{"compound": "Pb2CdBi2", "space_group": "I4/mmm", "method": "r2SCAN", "remark": "doubtful: it relaxed to a cell whose proportions differ from the given one's by over 8%", "DOS within ~0.2 eV of E_F [states/eV per atom]": 0.371, "C11 [GPa]": 18.61, "C12 [GPa]": 33.20, "C13 [GPa]": 32.81, "C33 [GPa]": 43.44, "C44 [GPa]": -3.98}
{"compound": "MoWNbSe6", "space_group": "Cm", "system": "(010) in-plane biaxial strain of -1%", "method": "HSE06+D3(BJ)", "DOS within ~0.2 eV of E_F [states/eV per atom]": 0.321}
{"compound": "Al2NiPtCo2(1 1 0) surface", "space_group": "P4mm", "system": "thickness t = 5.9 Å", "method": "r2SCAN", "DOS within ~0.2 eV of E_F [states/eV per atom]": 0.681, "spin polarization ratio near the Fermi energy [%]": -30.62, "maximum spin magnetic moment on a single atom [μB]": 1.874}
{"compound": "AuRh3", "space_group": "Pm-3m", "method": "r2SCAN", "DOS within ~0.2 eV of E_F [states/eV per atom]": 1.983, "average band velocity magnitude at E_F [10⁵ m/s]": 2.895, "modulus of rigidity (Hill average) [GPa]": 87.10, "modulus of elasticity (Hill average) [GPa]": 233.2, "C11 [GPa]": 319.8, "C12 [GPa]": 201.6}
{"compound": "SnV2", "space_group": "I4/mmm", "method": "AM05", "DOS within ~0.2 eV of E_F [states/eV per atom]": 0.702, "average band velocity magnitude at E_F [10⁵ m/s]": 3.176}
{"compound": "HfTiZrN3", "space_group": "Imm2", "system": "at the lattice parameters of ZrTiNbN3", "method": "LDA", "DOS within ~0.2 eV of E_F [states/eV per atom]": 0.368}
{"compound": "MnFeB2", "space_group": "Amm2", "method": "SCAN", "DOS within ~0.2 eV of E_F [states/eV per atom]": 0.357, "average band velocity magnitude at E_F [10⁵ m/s]": 4.319, "spin polarization ratio near the Fermi energy [%]": -18.89, "maximum spin magnetic moment on a single atom [μB]": 2.656}
{"compound": "LiS8", "space_group": "Cm", "system": "at 1.5 GPa", "method": "OFR2", "DOS within ~0.2 eV of E_F [states/eV per atom]": 0.207}
{"compound": "ZrAg2", "space_group": "I4/mmm", "system": "on the lattice of YAg2", "method": "MS2", "DOS within ~0.2 eV of E_F [states/eV per atom]": 0.608, "average band velocity magnitude at E_F [10⁵ m/s]": 2.172}
{"compound": "TaPd2Al", "space_group": "P4/mmm", "system": "+2% biaxial strain in the (001) plane", "method": "PBEsol", "DOS within ~0.2 eV of E_F [states/eV per atom]": 0.616, "average band velocity magnitude at E_F [10⁵ m/s]": 5.312, "energy difference ΔE with respect to the unstrained lattice [meV per atom]": 6.991, "average in-plane stress (tensile positive) [GPa]": 3.589}
{"compound": "Sc5ZrRh6", "space_group": "Cmmm", "system": "(010) surface, 20.2 Å film", "method": "r2SCAN", "DOS within ~0.2 eV of E_F [states/eV per atom]": 0.547}
{"compound": "AlFe", "space_group": "Pm-3m", "system": "+1.6% biaxial (111) strain at constant perpendicular cell length", "method": "PBEsol", "DOS within ~0.2 eV of E_F [states/eV per atom]": 1.139, "average band velocity magnitude at E_F [10⁵ m/s]": 3.023, "spin polarization ratio near the Fermi energy [%]": -75.90, "maximum spin magnetic moment on a single atom [μB]": 0.762, "energy difference ΔE with respect to the unstrained lattice [meV per atom]": 8.467, "average in-plane stress (tensile positive) [GPa]": 7.035, "lab value": "unstrained AlFe (Pm-3m): ordered moment = 0 μB (for Fe)"}
{"compound": "Ta2NbWRu2", "space_group": "Cmmm", "method": "LDA", "DOS within ~0.2 eV of E_F [states/eV per atom]": 0.753}
{"compound": "AuVTi2", "space_group": "Ama2", "method": "vdW-DF3-opt1", "DOS within ~0.2 eV of E_F [states/eV per atom]": 0.819, "E − E(P42/mmc) [meV per atom]": -11.53}
{"compound": "CrB-type CaSi", "system": "-3% [100] uniaxial strain", "method": "PBEsol", "DOS within ~0.2 eV of E_F [states/eV per atom]": 0.483, "average band velocity magnitude at E_F [10⁵ m/s]": 3.975, "directionally averaged bare plasma frequency [eV]": 3.216, "directionally averaged resistivity–mean free path product [10⁻¹⁶ Ω m²]": 22.91, "energy difference ΔE with respect to the unstrained lattice [meV per atom]": 5.291, "σ (uniaxial, tension positive) [GPa]": -2.498}
{"compound": "VRh3", "space_group": "Pm-3m", "system": "+1.2% uniaxial strain along [001]", "method": "r2SCAN", "DOS within ~0.2 eV of E_F [states/eV per atom]": 0.560, "average band velocity magnitude at E_F [10⁵ m/s]": 5.070, "energy difference ΔE with respect to the unstrained lattice [meV per atom]": 1.903, "σ (uniaxial, tension positive) [GPa]": 3.833}